Calculated properties

Within r2SCAN meta-GGA, AuSi (space group No. 194) is found to have a volume of 17.9 Å³ per atom.
Within rev-vdW-DF2, Sn$_2$ZnO$_2$Cl$_2$ (space group No. 12) is found to have a volume of 19.5 Å³ per atom.
Within revTPSS, MgTi$_2$Sn (space group No. 123) is found to have a volume of 18.3 Å³ per atom.
Within r2SCAN meta-GGA, Co$_7$Pt$_3$ (space group No. 12) is found to have a volume of 12.4 Å³ per atom.
La$_3$AlO$_6$ (space group No. 36) was studied in r2SCAN meta-GGA, where its volume equals 15.6 Å³ per atom.
SnCGeSi$_5$ (space group No. 25) was studied in PET-MAD-S 1.6 (machine-learned potential), where its volume equals 19.1 Å³ per atom.
Within r2SCAN meta-GGA, Ba$_2$CaTc$_2$N$_6$ (space group No. 12) is found to have a volume of 18.2 Å³ per atom.
Within DFT-LDA, InSiTe$_3$ (space group No. 148) is found to have a volume of 29.8 Å³ per atom.
Within GAM, Mg$_3$Y$_3$PdSi$_2$ (space group No. 189) is found to have a volume of 21.0 Å³ per atom.
Cu$_3$AlS$_4$ (space group No. 121) was studied in r2SCAN meta-GGA, where its volume equals 17.9 Å³ per atom.
Within r2SCAN meta-GGA, RuAgZn$_2$ (space group No. 123) is found to have a volume of 14.2 Å³ per atom.
La$_4$As (space group No. 221) was studied in HISS+SOC, where its volume equals 40.5 Å³ per atom.
C$_{14}$H$_{24}$N$_2$O$_{16}$S$_2$ (space group No. 2) was studied in r2SCAN+rVV10, where its volume equals 8.9 Å³ per atom.
C$_{10}$H$_{10}$Cl$_2$HgN$_6$O$_2$ (space group No. 2) (at 1.5 gigapascals) was studied in HSE06+D3(BJ), where its volume equals 10.2 Å³ per atom. In the lab, C10H10Cl2HgN6O2 (P-1) at ambient pressure shows a volume of 11.54 Å³/atom (298 K, diffraction).
Within r2SCAN meta-GGA, ordered Hf$_{0.75}$Zr$_{0.25}$O$_2$ (space group No. 121) is found to have a volume of 11.2 Å³ per atom.
Within DFT (PBEsol), CuAgHgGeSe$_3$Te (space group No. 1) is found to have a volume of 25.5 Å³ per atom.